Computed values

* molybdenum dioxide (10$\bar{1}$) [P2$_{1}$/c]/KNdS$_{2}$(10$\bar{1}$4) [R$\bar{3}$m] interface: r²SCAN+rVV10 shortest distance across 2.31 Å, interface dipole 0.269 eV
* InAlSnO$_{5}$ [P2$_{1}$/c]: r²SCAN+rVV10 formation energy -2.27 eV/atom
* ScTe [P6$_{3}$/mmc], B atom occupying a Te lattice site (B$_{\mathrm{Te}}$) (site 2 of 2), 1/16 substitution: r²SCAN+SOC density of states within about 0.4 eV of the Fermi level 0.613 states/eV per atom
* Mg3Y2La [P4/mmm]: r2SCAN lowest optical phonon at the zone centre (negative if imaginary) 70.09 cm⁻¹
* monoclinic HfO2 [P21/c], Mg on Hf's site next to Ti on Hf's site: HSE06 (remark: Mg_Hf–Ti_Hf(-4) may not be converged) net spin moment (charge -4) 2 μB
* Na$_{3}$Cr$_{2}$MoO$_{6}$ [C2/m]: HSE06 calculated least direct gap 4.07 eV
* Li$_{7}$Pb$_{2}$ [P$\bar{3}$m1]: r2SCAN shear modulus 21 GPa, Young's modulus 49 GPa
* rhombohedral Al$_{4}$C$_{3}$ [R$\bar{3}$m], uniaxial strain ∥ [11$\bar{2}$0]: +2%: GW (G0W0@HSE06) calculated band gap 2.02 eV [observed: unstrained Al4C3 (R-3m): band gap = 2.3 eV (single crystal, optical absorption)]
* chalcopyrite CuGaTe$_{2}$: DD-r²SCANH with spin-orbit coupling excess of the least direct gap over the band gap by DD-r2SCANH 0.00 eV
* SrCa$_{4}$P$_{8}$ [C2/m], H interstitial (H$_{\mathrm{i}}$): r²SCAN with HSE06 band edges (remark: further charges may be stable) transition level above valence band (+1/-1) 1.36 eV, transition level below conduction band (+1/-1) 0.51 eV
* amorphous Si$_{53}$H$_{47}$ (at.%, ρ = 1.778 g/cm³): r²SCAN with HSE06's shift (remark: a learned potential made the glass; this method failed a lab check: refractive index) refractive index at 633 nm 2.907
* LiZnPO4 [Pna21], holes: HSE06 with spin–orbit coupling highest power factor over relaxation time (300 K) 13 ×10¹⁰ W/(m K² s), highest power factor over relaxation time (600 K) 18 ×10¹⁰ W/(m K² s), highest power factor over relaxation time (900 K) 18 ×10¹⁰ W/(m K² s)
* Mn2Pd3Au3 [Immm]: r2SCAN volume 16.0 Å³/atom
* Ti$_{3}$In [P4/mmm]: HSE06 volume 18.0 Å³/atom
* CrB-type ScSi [Cmcm]: Meep, on r²SCAN wire-grid extinction ratio at 193 nm 22.0 dB, wire-grid transmittance at 193 nm 33 %
* K$_{3}$InSe$_{3}$ [C2/m]: r²SCAN+rVV10 energy above hull 6 meV/atom, cohesive energy 3.17 eV/atom, density 3.30 g/cm³
* CuSnBi [P6$_{3}$mc], at 2 GPa: HSE06 (remark: doubtful: it relaxed to a cell whose proportions differ from the given one's by over 8%) calculated band gap 0.00 eV
* Ca$_{2}$MgS$_{3}$ [P$\bar{3}$m1]: PBEsol lowest optical phonon at the zone centre (negative if imaginary) 128.2 cm⁻¹, mean electronic relative permittivity 5.366, mean lattice thermal conductivity at 300 K 10.67 W/(m K), lattice thermal conductivity across the c axis at 300 K 10.11 W/(m K), lattice thermal conductivity along the c axis at 300 K 11.79 W/(m K), mean lattice thermal conductivity at 300 K with a single isotope of each element 11.08 W/(m K)
* LiNbO3-type ZnSnO$_{3}$ [R3c], Al atom occupying a Sn lattice site (Al$_{\mathrm{Sn}}$): HSE06 transition level above valence band (+1/0) 0.36 eV, transition level below conduction band (+1/0) 2.78 eV, transition level above valence band (0/-1) 0.77 eV, transition level below conduction band (0/-1) 2.37 eV
* CsNiF$_{3}$ [R$\bar{3}$m], calculated at 300 K: r²SCAN+U cubic forces at classical thermal displacements percent of harmonic 26, four phonon percent of heat carrying phonons scattering 9, tunnelling percent of conductivity 12
* F-43m InAs(110) on P63/mmc Sc2O2S(0001): r²SCAN+rVV10 work of separation 0.318 J/m², shortest distance across 2.39 Å, interface dipole 0.443 eV
* Heusler NbCo$_{2}$Al [Fm$\bar{3}$m], uniaxial strain ∥ [001]: -1.5%: r2SCAN magnetic moment 0.50 μB/atom [observed: unstrained NbCo2Al (Fm-3m): saturation moment per atom = 0.338 μB (at 4.2 or 5 K)]
* CaHfTi$_{2}$O$_{7}$ [P$\bar{1}$], N atom occupying an O lattice site (N$_{\mathrm{O}}$), 2i Wyckoff site with reduced coordinates (0.07, 0.22, 0.79): DD-RSH-CAM (remark: further charges may be stable) transition level above valence band (+3/+1) 2.62 eV, transition level below conduction band (+3/+1) 3.24 eV, transition level above valence band (+1/-1) 2.75 eV, transition level below conduction band (+1/-1) 3.11 eV
* Sr$_{6}$SnO$_{8}$ [Fm$\bar{3}$m], calculated at 300 K: r2SCAN lattice thermal conductivity 5.4 W/(m K), isotopically pure lattice thermal conductivity 5.4 W/(m K), lattice thermal conductivity in 100 nm grains 3.3 W/(m K), lattice thermal diffusivity 2.6 mm²/s, isochoric heat capacity 2.07 MJ/(m³ K), heat capacity weighted anharmonic linewidth percent of frequency 2.6
* Na4U3ZrN8 [R-3m]: r2SCAN formation energy -1.28 eV/atom
* hexagonal CaAuC₄ [P6/mmm]: r2SCAN calculated band gap 0.00 eV
* La$_{2}$O$_{2}$(CN$_{2}$) [P$\bar{3}$m1], n-type conduction: HSE06 with spin–orbit coupling highest power factor over relaxation time (300 K) 16 ×10¹⁰ W/(m K² s), highest power factor over relaxation time (600 K) 32 ×10¹⁰ W/(m K² s), highest power factor over relaxation time (900 K) 40 ×10¹⁰ W/(m K² s)
* TiSi$_{2}$C$_{3}$ [P3m1]: PBEsol formation energy -0.14 eV/atom
* BaLaRh2Sb2 [P-3m1]: r²SCAN+rVV10 magnetic moment 0.00 μB/atom
* Ag$_{3}$NbSe$_{2}$S$_{2}$ [Cmm2], Ag antisite on the Nb site (Ag$_{\mathrm{Nb}}$): HSE06 (remark: further charges may be stable) transition level above valence band (-2/-3) 2.14 eV, transition level below conduction band (-2/-3) 0.15 eV
* Zr3O3N2 [Cm], V on Zr's site, site 2a at 0.67 0 0.19: r²SCAN with HSE06 band edges (remark: further charges may be stable) transition level above valence band (+1/0) 1.94 eV, transition level below conduction band (+1/0) 1.94 eV, transition level above valence band (0/-1) 2.29 eV, transition level below conduction band (0/-1) 1.59 eV, transition level above valence band (-1/-2) 3.44 eV, transition level below conduction band (-1/-2) 0.44 eV
* RbLaPuCl$_{6}$ [P$\bar{3}$1c]: HSE06 calculated least direct gap 1.67 eV